We ran PBEsol+DMFT on Ag1 Co4 Cu1 [P4/mmm] (superlattice period 1 + 1) and found that its γ_el is 145.20 mJ/(mol K²). We ran r²SCAN on Co2 Sn2 Ti1 [Pmmn] and found that its hull distance is 90 meV atom⁻¹, its cohesive energy (E_coh) is 4.34 eV per atom, its DOS at the Fermi level is 0.29 per eV per atom, its Sommerfeld constant without mass enhancement is 3.45 mJ/(mol K²), its mass density is 8.15 g/cc and its formation enthalpy with spin-orbit coupling is -0.208 eV per atom. We ran r²SCAN on Sr2CuAu3As4 [P-4m2] and found that its hull distance is 97 meV atom⁻¹, its cohesive energy (E_coh) is 3.48 eV per atom, its DOS at the Fermi level is 0.33 per eV per atom, its Sommerfeld constant without mass enhancement is 7.7 mJ/(mol K²), its mass density is 8.77 g/cc and its formation enthalpy with spin-orbit coupling is -0.564 eV per atom. When Cu1 Ni2 Y2 [Immm] is calculated with PBEsol+DMFT, the γ_el is 7.610 mJ/(mol K²). We ran r²SCAN on Sc4NiRu2Sn [R-3m] and found that its hull distance is 67 meV atom⁻¹, its cohesive energy (E_coh) is 5.15 eV per atom, its DOS at the Fermi level is 0.40 per eV per atom, its Sommerfeld constant without mass enhancement is 7.52 mJ/(mol K²), its mass density is 6.61 g/cc and its formation enthalpy with spin-orbit coupling is -0.568 eV per atom. We ran PBEsol+DMFT on NiAg3 [C2/m] and found that its γ_el is 11.336 mJ/(mol K²). When Ag1 Ni3 Sn4 Y2 [P-4m2] is calculated with r²SCAN, the hull distance is 58 meV atom⁻¹, the cohesive energy (E_coh) is 4.26 eV per atom, the DOS at the Fermi level is 0.42 per eV per atom, the Sommerfeld constant without mass enhancement is 9.9 mJ/(mol K²), the mass density is 7.78 g/cc and the formation enthalpy with spin-orbit coupling is -0.447 eV per atom. We ran a learned potential, harmonic, on a structure that the potential relaxed and DFT didn't on 3R-LaCuO2 and found that its ω_upper/ω_lower of the lowest phonon gap (MLIP, 1 if none) is 1.08, its zero-point energy from a machine-learned potential is 51.6 meV atom⁻¹ and its harmonic lattice entropy at 298 K from ML force field phonons is 106.8 J/(mol K). When RbHf2(PO4)3 [R-3c] is calculated with r²SCAN, the phonon entropy at 50 K is 38 J/(mol K), the phonon entropy at 100 K is 110 J/(mol K), the phonon entropy at 200 K is 241 J/(mol K), the phonon entropy at 298 K is 349 J/(mol K), the phonon entropy at 600 K is 594 J/(mol K) and the phonon entropy at 1000 K is 803 J/(mol K). When Ga7Se15Te78 glass is calculated with r2SCAN+rVV10 (remark: a learned potential made the glass), the vibrational entropy at 300 K is 5.97 k_B per atom and the E_ZPE is 18.3 meV atom⁻¹. We ran PBEsol+DMFT on In1 O3 Ru1 [Pnma] and found that its γ_el is 60.90 mJ/(mol K²). We ran r²SCAN on Ag1 Ga12 Y3 [P4/mmm] and found that its hull distance is 85 meV atom⁻¹, its cohesive energy (E_coh) is 3.44 eV per atom, its DOS at the Fermi level is 0.31 per eV per atom, its Sommerfeld constant without mass enhancement is 11.5 mJ/(mol K²) and its mass density is 6.68 g/cc. When CoMnFeS4 [P4122] is calculated with r²SCAN, the hull distance is 60 meV atom⁻¹, the cohesive energy (E_coh) is 4.14 eV per atom, the DOS at the Fermi level is 0.55 per eV per atom, the Sommerfeld constant without mass enhancement is 9.03 mJ/(mol K²) and the mass density is 4.14 g/cc. We ran PBEsol+DMFT on Ni1 Pt3 [Pmmm] and found that its γ_el is 22.420 mJ/(mol K²). When Co1 Ti1 Zr1 [P21/m] is calculated with r²SCAN, the hull distance is 147 meV atom⁻¹, the cohesive energy (E_coh) is 5.16 eV per atom, the DOS at the Fermi level is 0.82 per eV per atom, the Sommerfeld constant without mass enhancement is 5.82 mJ/(mol K²) and the mass density is 6.42 g/cc. When CuTlSe2 [I-42d] is calculated with PET-OMAD-S (machine-learned potential), the average linear thermal expansion coefficient at 300 K is 8.856 ppm/°C, the Gruneisen gamma at 300 K is 0.918, the C_P(T = 300 K) is 97.04 J/(mol K) and the S(298.15 K) is 172.52 J/(mol K). In the lab, it shows a standard entropy of 176.1 J/(mol K) (298 K, EMF with Cu4RbCl3I2 solid electrolyte). When O6 Pb1 Ta1 Tl1 Zr1 [R3m] (element: Zr) is calculated with harmonic phonons in HSE06 (as a correction to r2SCAN's), the HSE06 ratio of the top to the bottom of the first phonon gap (1 if gapless) is 1.03, the vibrational zero-point energy (ZPE) with the HSE06 hybrid functional is 52.6 meV atom⁻¹, the vibrational contribution to the entropy at T = 298 K at the HSE06 level is 269 J/(mol K), the lattice heat capacity at 298 K from HSE06 harmonic phonons is 207 J/(mol K), the HSE06 Zr-projected mean phonon frequency is 213 cm^-1 and the HSE06-calculated mean force constant of the zirconium sublattice is 292 N/m. We ran r2SCAN+rVV10 on Np1 Se6 Sn2 Tl3 [C2/m] and found that its hull distance is 21 meV atom⁻¹, its cohesive energy (E_coh) is 3.68 eV per atom, its DOS at the Fermi level is 0.50 per eV per atom, its Sommerfeld constant without mass enhancement is 14.3 mJ/(mol K²) and its mass density is 7.49 g/cc. When B1 C1 Ru1 [Amm2] is calculated with PBEsol+DMFT, the γ_el is 5.049 mJ/(mol K²). We ran r2SCAN+rVV10 on Se2 Te1 [P21] and found that its phonon entropy at 50 K is 27.0 J/(mol K), its phonon entropy at 100 K is 60.3 J/(mol K), its phonon entropy at 200 K is 105.3 J/(mol K), its phonon entropy at 298 K is 133.5 J/(mol K), its phonon entropy at 600 K is 185.1 J/(mol K) and its phonon entropy at 1000 K is 223.2 J/(mol K). When As1 Pt5 Sc1 [P4/mmm] is calculated with r²SCAN, the hull distance is 0.0 meV atom⁻¹, the cohesive energy (E_coh) is 5.86 eV per atom, the DOS at the Fermi level is 0.17 per eV per atom, the Sommerfeld constant without mass enhancement is 2.73 mJ/(mol K²), the mass density is 16.03 g/cc and the formation enthalpy with spin-orbit coupling is -0.767 eV per atom. We ran r²SCAN on LuNbO4 [P2/c] and found that its constant-volume heat capacity (Cv, 50 K) is 17.4 J/(mol K), its constant-volume heat capacity (Cv, 100 K) is 47.4 J/(mol K), its constant-volume heat capacity (Cv, 200 K) is 90.0 J/(mol K), its constant-volume heat capacity (Cv, 298 K) is 113.4 J/(mol K), its constant-volume heat capacity (Cv, 600 K) is 138.0 J/(mol K) and its constant-volume heat capacity (Cv, 1000 K) is 145.2 J/(mol K). We ran r²SCAN on Ca1 F6 Ir1 [R-3] and found that its phonon entropy at 50 K is 30.4 J/(mol K), its phonon entropy at 100 K is 75.2 J/(mol K), its phonon entropy at 200 K is 157.6 J/(mol K), its phonon entropy at 298 K is 220.8 J/(mol K), its phonon entropy at 600 K is 348.0 J/(mol K) and its phonon entropy at 1000 K is 446.4 J/(mol K). We ran r2SCAN, harmonic, at constant volume on Ca2 F2 Nb1 O4 Ta1 [Pma2] and found that its harmonic vibrational heat capacity at 298 K calculated with r2SCAN is 197 J/(mol K). We ran r2SCAN+rVV10 on Pt1 Se6 Ta2 [C2/m] and found that its hull distance is 0.0 meV atom⁻¹, its cohesive energy (E_coh) is 5.12 eV per atom, its DOS at the Fermi level is 0.15 per eV per atom, its Sommerfeld constant without mass enhancement is 3.15 mJ/(mol K²), its mass density is 8.53 g/cc and its formation enthalpy with spin-orbit coupling is -0.772 eV per atom. When Ge1 Ni3 Te2 [P63/mmc] is calculated with PBEsol+DMFT, the γ_el is 10.080 mJ/(mol K²). We ran r²SCAN on As1 Sb2 Sc5 [Pnma] and found that its hull distance is 0.0 meV atom⁻¹, its cohesive energy (E_coh) is 4.61 eV per atom, its DOS at the Fermi level is 0.73 per eV per atom, its Sommerfeld constant without mass enhancement is 13.84 mJ/(mol K²), its mass density is 5.12 g/cc and its formation enthalpy with spin-orbit coupling is -1.094 eV per atom. When Ac1 Li1 O8 Tl4 [R3m] is calculated with r²SCAN, the hull distance is 91 meV atom⁻¹, the cohesive energy (E_coh) is 3.93 eV per atom, the DOS at the Fermi level is 0.06 per eV per atom, the Sommerfeld constant without mass enhancement is 2.0 mJ/(mol K²), the mass density is 8.91 g/cc and the formation enthalpy with spin-orbit coupling is -1.325 eV per atom. When Sc2GaSn [P21/m] is calculated with r²SCAN, the hull distance is 26 meV atom⁻¹, the cohesive energy (E_coh) is 4.22 eV per atom, the DOS at the Fermi level is 0.67 per eV per atom, the Sommerfeld constant without mass enhancement is 6.36 mJ/(mol K²), the mass density is 5.30 g/cc and the formation enthalpy with spin-orbit coupling is -0.683 eV per atom. When Ca1 Mo1 O6 Sc2 [P1] is calculated with r2SCAN+U, the constant-volume heat capacity (Cv, 50 K) is 18 J/(mol K), the constant-volume heat capacity (Cv, 100 K) is 67 J/(mol K), the constant-volume heat capacity (Cv, 200 K) is 151 J/(mol K), the constant-volume heat capacity (Cv, 298 K) is 193 J/(mol K), the constant-volume heat capacity (Cv, 600 K) is 233 J/(mol K) and the constant-volume heat capacity (Cv, 1000 K) is 243 J/(mol K). We ran PET-OMat, by thermodynamic integration on Al1 Co4 [I4/m] and found that its melting temperature T_m calculated with a foundation potential is 1184 K, its latent heat of fusion (universal MLIP) is 57.5 kJ/mol and its solid-to-liquid volume change predicted by a foundation-model potential is 3.8 %. When Ga1 O4 V1 [C2/m] is calculated with a learned potential, harmonic, at constant volume, on a structure that the potential relaxed and DFT didn't, the MLIP harmonic C_V(298 K) is 108.0 J/(mol K).